DFT results

Calculations on SrMg2 (No. 227) with r²SCAN yield a formation energy of -0.11 eV per atom. In experiments on SrMg2 (P63/mmc), the formation enthalpy is -21.4 kJ/mol, or -0.0738 eV per atom.
With GGA-PBEsol, we obtain for Tl3SeF (No. 11) a formation energy of -0.79 eV per atom.
Calculations on MgGa2SiN4 (Pmm2) with r²SCAN yield a formation energy of -0.89 eV per atom.
With PET-OMat-S (machine-learned potential), we obtain for Ni6Co8AlRu (I4/mmm) a formation energy of -0.02 eV per atom.
With PBE+U, we obtain for high-temperature monoclinic Bi2MoO6 a formation energy of -1.79 eV per atom.
With r²SCAN, we obtain for Sc4Ni5Zn (No. 123) a formation energy of -0.42 eV per atom.
With HSE, we obtain for Ga5N3P2 (No. 160) a formation energy of -0.26 eV per atom.
Calculations on ZrPd2P2 (No. 164) with AM05 yield a formation energy of -0.90 eV per atom.
Calculations on HgInGaTe4 (I-4) with r²SCAN yield a formation energy of -0.39 eV per atom.
With r²SCAN, we obtain for La2MgPt2 (No. 127) a formation energy of -1.05 eV per atom.
With HSE06+D3, we obtain for zinc-blende CdSe (No. 216) a formation energy of -0.69 eV per atom. Measurements on CdSe (P63mc) find a formation enthalpy of -144.4 kJ/mol (298 K, third-law analysis of optical vapour pressures and published emf data).
With r²SCAN, we obtain for zinc-blende ZnS (F-43m) a formation energy of -0.98 eV per atom. In the lab, it shows a formation enthalpy of -202.9 kJ/mol (sphalerite, 298 K).